Computed values

Crystal, Symmetry, Case, Theory, Remark, Result, measured
V3Al2C2N3, R3m, -, MACE-MPA-0 (machine-learned potential), -, volume 9 Å3/atom, -
Y3Eu, Imm2, -, DFT (r2SCAN), -, europium electric field gradient (V_zz) 4.13 ×10²¹ V/m²; Eu quadrupolar asymmetry parameter η_Q 0.96; size of the Eu NMR quadrupolar coupling C_Q 90.2 MHz; highest Eu NQR frequency 24.0 MHz, -
RbMn2PuBr8, P-3, -, r2SCAN+U, -, size of the Mn NMR quadrupolar coupling C_Q 27.7 MHz; highest Mn NQR frequency 8.31 MHz, -
orthorhombic barium metasilicate, -, at 300 K, DFT (r2SCAN), -, lattice thermal conductivity at a grain size of 100 nm 1.2 W m-1 K-1; ρc_v 1.83 MJ/(m³ K), -
Co3AlSi5, C2/c, -, DFT (r2SCAN), -, plasma frequency 4.97 eV; root-mean-square Fermi velocity 5.39 ×10⁵ m/s; ρ_0 × λ 11.7 ×10⁻¹⁶ Ω m²; lowest free-carrier plasma energy 4.71 eV; largest intraband plasma frequency 5.44 eV; product of resistivity and electron mean free path along the most favourable axis 10.0 ×10⁻¹⁶ Ω m², -
P-6m2 WC(10-10) on P42/mnm FeF2(001), -, -, r2SCAN+rVV10, this method failed a lab check: work of separation, W_sep 1.57 J m⁻², -
nickel diphosphide, Pnnm, -, DFT (r2SCAN), -, volume 14 Å3/atom, NiP2 (C2/c): volume 14.50 Å³/atom (diffraction)
CrMo5V2, Pbam, -, DFT (r2SCAN), -, calculated bandgap energy 0.0 eV, -
SrMg3Zn2, C2/m, -, DFT (r2SCAN), -, mean Bader charge on strontium atoms 1.34 e; mean Bader charge on magnesium atoms 1.14 e; mean Bader charge on zinc atoms -2.38 e, -
boron monosulfide, R3m, -, HSE06+D3, -, calculated bandgap energy 2.8 eV, "BS (rhombohedral layered r-BS, R-3m): band gap 3.1 eV (powder, 300 K, UV-visible absorption spectroscopy)"
Zn4HgCdTe6, P3m1, -, PET-OMat-S+D3(BJ) (machine-learned potential), -, heat of formation -0.3 eV/atom, -
Rh3La7, P63mc, -, DFT (r2SCAN), -, Eliashberg coupling constant λ 0.87; partial λ of the lowest three phonon branches relative to λ_tot 10 %; superconducting transition temperature 3.6 K; superconducting critical temperature T_c (anisotropic calculation) 3.5 K; T_c^McMillan 3.7 K; superconducting transition temperature from the Allen–Dynes formula 3.9 K, "electron–phonon coupling constant 0.64 (by McMillan's formula, McMillan formula from Tc and heat-capacity Debye temperature), superconducting temperature 2.58 K (D10_2)"
BeTe, P-3m1, -, HSE06+D3, doubtful, CBM effective mass 0.35 m_0, -
GdPt2, Fd-3m, -, r2SCAN+D4, -, volume 19 Å3/atom, volume 18.54 Å³/atom (diffraction)
AlGaBP3, Imm2, -, DFT-PBEsol, doubtful, low-frequency dielectric constant 12, -
CuCm3SnS7, P63, -, DFT (r2SCAN), -, hull distance 0.0 meV atom⁻¹; cohesive energy 4.87 eV/atom; density 7.13 g cm⁻³; net magnetic moment 7 μB per formula unit; E_form (SOC) -1.582 eV/atom, -